DFT results

AlNiLa (C2/m) | GGA-PBEsol | θ_D from the mean sound velocity: 294.5 K [expt.: AlNiLa (phase not stated): Debye temperature 228 K (calorimetric, heat capacity)]
Zn3MgS4 (P-43m) | py-sc-fermi, on r2SCAN's energies with HSE06's band edges | log₁₀(n_e/cm⁻³) at 300 K: 5.0 | depth of the electron chemical potential below the bottom of the conduction band at 300 K: 0.80 eV | log10 of the dissolved n-type dopant concentration (atoms/cm³): 17.8
CaNi2Ga2 (P4/nmm) | r²SCAN | K_0: 97 GPa
CuSc3Se (Cmcm) | r²SCAN | E_form: -0.8 eV/atom
Pnma Ir2Si(010) covered by P2_13 CoSi(110) | r2SCAN+rVV10 | work per unit area to separate the interface into two free surfaces: 3.79 J m⁻² | shortest distance across the interface: 2.31 angstrom | CPD: -0.10 eV
Rh2GaFeCu2O7 (R3m) | r2SCAN+U+rVV10 | E_form: -1.2 eV/atom
DyBaIO6 (P312) | r²SCAN | principal EFG component V_zz at the Ba site: -6.76 ×10²¹ V/m² | asymmetry parameter η of the Ba EFG tensor: 0.00 | absolute value of eQV_zz/h at the barium nucleus: 38.6 MHz | highest pure quadrupole resonance frequency of barium: 19.3 MHz
SnPd2Mg2 (P4/mbm) | r²SCAN | principal EFG component V_zz at the Mg site: 1.37 ×10²¹ V/m² | asymmetry parameter η of the Mg EFG tensor: 0.57 | absolute value of eQV_zz/h at the magnesium nucleus: 6.58 MHz | highest pure quadrupole resonance frequency of magnesium: 1.87 MHz | principal EFG component V_zz at the Pd site: -2.56 ×10²¹ V/m² | asymmetry parameter η of the Pd EFG tensor: 0.06
VNbMnO6 (Cm) | r2SCAN+U | T_N: 18 K | T_MFA: 32 K | Weiss temperature: 27 K | magnon bandwidth W: 5.6 meV | max. magnon speed: 0.40 km s⁻¹ | slowest magnon speed: 0.17 km s⁻¹
CaF2 (Fm-3m), Y at the Ca position neighboring H at an interstitial site | HSE (remark: the host may rearrange around Y_Ca–H_i(-1)) | spin magnetic moment in the -1 charge state: 1 μ_B
Sn2Ga3CuCa3 (P-62m) | r²SCAN | shear modulus: 34.6 GPa | Young's modulus (Y): 85.5 GPa | lateral contraction ratio ν: 0.23 | density: 5.14 g/cc | modulus of hydrostatic compression: 53.6 GPa | elastic anisotropy (universal index): 0.43
Au3Rh3Sc2 (Pmmm) | r²SCAN | plasma frequency ω_p: 3.90 eV | RMS Fermi velocity: 3.26 ×10⁵ m/s | interconnect figure of merit ρλ: 12.0 ×10⁻¹⁶ Ω m² | min. plasma freq.: 3.42 eV | plasma frequency along the direction where it is highest: 4.44 eV | ρλ along the most favorable axis: 9.55 ×10⁻¹⁶ Ω m²
CsAgHfTe3 (P21/m), Tb on Ag's site | r2SCAN+rVV10 with HSE06 band edges (remark: further charges may be stable) | E_ZPL (electron capture, initial charge +2): 0.40 eV | relaxation energy for electron capture in charge state +2: 0.20 eV | average phonon energy for electron capture in charge state +2: 8 meV | lower bound on the Huang–Rhys factor S for electron capture in charge state +2: 26.4 | classical energy barrier to non-radiative electron capture by the defect in charge state +2: 0.05 eV
Mg4Rh2PdAg (R-3m) | r²SCAN | absorptive part ε_2 of the interband dielectric function averaged from 800 to 2500 nm: 29
GaAl4AsSb4 (R3m), +1.5% biaxial strain in the (0001) plane | HISS | atomic volume: 28 Å3/atom
ZnFeZr6 (I4/mmm) | r²SCAN | electronic density of states at the Fermi level N(E_F): 0.76 per eV per atom
Fm-3m Co2MnGa(111) on P21/m Pt6Si5(001) | r2SCAN+rVV10 | work per unit area to separate the interface into two free surfaces: 4.53 J m⁻² | shortest distance across the interface: 2.14 angstrom | CPD: -1.02 eV
C12H20AuF6N4Sb (P-1) | r2SCAN+rVV10 | E_form: -0.5 eV/atom
La3PS2 (P-3m1) | r2SCAN+rVV10 | resistivity × MFP, worst axis: 18.2 ×10⁻¹⁶ Ω m²
MgCN2 (R-3m), interstitial Li, in the growth that favours it most | r2SCAN with HSE06 band edges (remark: further charges may be stable) | charge-state +1 formation energy (E_F at the VB maximum): -1.23 eV
2-MnP4 | r²SCAN | effective mass of electrons: 1.10 mₑ
Hf2SiO6 (P2/c) | PET-MAD, harmonic, on a structure that the potential relaxed and DFT didn't | lowest zone-center optical phonon frequency (MLIP, imaginary shown as negative): 34 cm-1 | highest zone-centre mode wavenumber from an ML force field neglecting LO/TO splitting: 1029 cm-1 | phonon ω_min over cell-doubling q (ML potential, < 0 if imaginary): 14 cm-1 | MLIP minimum phonon frequency ω_min (negative if imaginary, otherwise 0): 0 cm-1 | maximum phonon frequency (machine-learning potential): 1086 cm-1 | average vibrational frequency calculated with a machine-learned force field: 427 cm-1
InBaIO6 (P312) | r2SCAN+SOC | spin-splitting energy ΔE (VB): 10 meV | spin splitting Δ_CB: 0.00 meV
amorphous Ge27As18Te55 | r2SCAN+rVV10 (remark: a learned potential made the glass) | density: 5.289 g/cc | Young's modulus (Y): 21.527 GPa | average coordination number: 2.753 | average bond length: 2.633 angstrom | formation energy relative to the pure elements: 0.072 eV/atom
2H-VTe2 | r2SCAN+rVV10 | atomic volume: 26 Å3/atom [expt.: VTe2 (C2/m): volume 24.47 Å³/atom (diffraction)]
AlGa2N2As (Imm2) | HSE | calculated VBM–CBM gap: 0.0 eV
RbAg3Te2 (P-3m1), +1.6% biaxial strain in the (0001) plane | GGA-PBEsol | frequency of the lowest Γ-point optical mode (negative values denote imaginary frequencies): 41.95 cm-1 | mean electronic dielectric constant ε_∞: 6.009 | direction-averaged n(0): 2.451 | birefringence n_∥ − n_⊥ relative to the optic axis: -0.164
Ba2HoNbO6 (Fm-3m) | HSE (remark: 4f levels left out) | calculated minimum direct band gap: 4.49 eV
TaOBr2Cl (C2/m), at 600 kelvin | r2SCAN+rVV10 | median mean free path Λ of thermal energy carriers: 3.1 nm | median group velocity of heat-carrying phonons: 4.5 km s⁻¹ | median lifetime of heat-carrying phonons: 0.74 ps
RhNiHf4 (I422) | r²SCAN | principal EFG component V_zz at the Hf site: 17.2 ×10²¹ V/m² | asymmetry parameter η of the Hf EFG tensor: 0.95 | absolute value of eQV_zz/h at the hafnium nucleus: 1405 MHz | highest pure quadrupole resonance frequency of hafnium: 272 MHz | principal EFG component V_zz at the Rh site: -6.12 ×10²¹ V/m² | asymmetry parameter η of the Rh EFG tensor: 0.00
α-PtTi, neutral Pt vacancy, at the Pt-rich extreme | r²SCAN (remark: Another defect let the crystal relax to a form that is 4 meV per atom lower, so the crystal may be unstable, though in a metal so small a gain may come from the sampling of k-points) | defect formation energy (no ionic relaxation): 3.50 eV
BiLi4K2Sb (Pmm2), -2.25% uniaxial deformation along [001] | MACE-MPA-0 (machine-learned potential) | frequency of the lowest Γ-point optical mode (negative values denote imaginary frequencies): 58.91 cm-1